With PET-OMAD, anharmonic (SCPH), at 300 K (on a structure that the potential relaxed and DFT didn't), we obtain for BiNaKCs (F-43m, cubic) (temperature: 300) a volume at 300 K by SCPH in a learned potential of 40.38 Å³ per atom and a vibrational entropy at 300 K by SCPH in a learned potential of 220.0 J/(mol K). Calculations on ScRbSi (P4/nmm, tetragonal) (temperature: 300) with PET-OMAD, anharmonic (SCPH), at 300 K, on a structure that the potential relaxed and DFT didn't yield a volume at 300 K by SCPH in a learned potential of 31.04 Å³ per atom and a vibrational entropy at 300 K by SCPH in a learned potential of 113.1 J/(mol K). With PET-OMAD, anharmonic (SCPH), at 300 K (on a structure that the potential relaxed and DFT didn't), we obtain for KCaBr3 (potassium calcium bromide) (R-3c, rhombohedral) (temperature: 300) a volume at 300 K by SCPH in a learned potential of 34.33 Å³ per atom and a vibrational entropy at 300 K by SCPH in a learned potential of 247.0 J/(mol K). Calculations on CaSn2Ge2Te5 (C2/m) (temperature: 300) with PET-OMAD, anharmonic (SCPH), at 300 K (on a structure that the potential relaxed and DFT didn't) yield a volume at 300 K by SCPH in a learned potential of 29.71 Å³ per atom and a vibrational entropy at 300 K by SCPH in a learned potential of 476 J/(mol K). With PET-OMAD, anharmonic (SCPH), at 300 K (on a structure that the potential relaxed and DFT didn't), we obtain for CaLiI3 (R3c, rhombohedral) (temperature: 300) a volume at 300 K by SCPH in a learned potential of 35.14 Å³ per atom and a vibrational entropy at 300 K by SCPH in a learned potential of 236.0 J/(mol K). Calculations on 3R-silver indium oxide (AgInO2) (temperature: 300) with PET-MAD, anharmonic (SCPH), at 300 K, on a structure that the potential relaxed and DFT didn't yield a volume at 300 K by SCPH in a learned potential of 14.88 Å³ per atom and a vibrational entropy at 300 K by SCPH in a learned potential of 105.6 J/(mol K). Experiment gives it a volume of 14.63 Å³/atom (diffraction). Calculations on Pb2La2O7 (Fd-3m) (temperature: 300) with PET-MAD, anharmonic (SCPH), at 300 K, on a structure that the potential relaxed and DFT didn't yield a volume at 300 K by SCPH in a learned potential of 15.25 Å³ per atom and a vibrational entropy at 300 K by SCPH in a learned potential of 267 J/(mol K). Calculations on InScCu2O4 (R-3m, rhombohedral) (temperature: 300) with PET-MAD, anharmonic (SCPH), at 300 K, on a structure that the potential relaxed and DFT didn't yield a volume at 300 K by SCPH in a learned potential of 13.27 Å³ per atom and a vibrational entropy at 300 K by SCPH in a learned potential of 184.0 J/(mol K). With PET-OMAD, anharmonic (SCPH), at 300 K (on a structure that the potential relaxed and DFT didn't), we obtain for NaAsTe2 (R-3m) (temperature: 300) a volume at 300 K by SCPH in a learned potential of 28.74 Å³ per atom and a vibrational entropy at 300 K by SCPH in a learned potential of 179.6 J/(mol K). With PET-OMAD, anharmonic (SCPH), at 300 K, on a structure that the potential relaxed and DFT didn't, we obtain for HgIn2Se4 (mercury indium selenide) (I-4, tetragonal) (temperature: 300) a volume at 300 K by SCPH in a learned potential of 28.47 Å³ per atom and a vibrational entropy at 300 K by SCPH in a learned potential of 304.5 J/(mol K). In the lab, HgIn2Se4 (I-4) shows a volume of 28.00 Å³/atom (diffraction). With PET-MAD, anharmonic (SCPH), at 300 K, on a structure that the potential relaxed and DFT didn't, we obtain for Ti3Ca2O8 (C2/m, monoclinic) (temperature: 300) a volume at 300 K by SCPH in a learned potential of 12.42 Å³ per atom and a vibrational entropy at 300 K by SCPH in a learned potential of 220 J/(mol K). With PET-MAD, anharmonic (SCPH), at 300 K, on a structure that the potential relaxed and DFT didn't, we obtain for cubic CaZrF6 (Fm-3m) (temperature: 300) a volume at 300 K by SCPH in a learned potential of 19.31 Å³ per atom and a vibrational entropy at 300 K by SCPH in a learned potential of 227.2 J/(mol K). Calculations on double perovskite ZrMgLa2O6 (temperature: 300) with PET-OMat, anharmonic (SCPH), at 300 K, on a structure that the potential relaxed and DFT didn't yield a volume at 300 K by SCPH in a learned potential of 13.69 Å³ per atom and a vibrational entropy at 300 K by SCPH in a learned potential of 225 J/(mol K). Calculations on RbBeSb (P63/mmc) (temperature: 300) with PET-MAD, anharmonic (SCPH), at 300 K, on a structure that the potential relaxed and DFT didn't yield a volume at 300 K by SCPH in a learned potential of 30.27 Å³ per atom and a vibrational entropy at 300 K by SCPH in a learned potential of 110.4 J/(mol K). Calculations on AlCsSiO4 (F-43m, cubic) (temperature: 300) with PET-MAD, anharmonic (SCPH), at 300 K, on a structure that the potential relaxed and DFT didn't yield a volume at 300 K by SCPH in a learned potential of 16.82 Å³ per atom and a vibrational entropy at 300 K by SCPH in a learned potential of 136.5 J/(mol K). As measured, AlCsSiO4 (Pna21) has a volume of 16.22 Å³/atom (diffraction).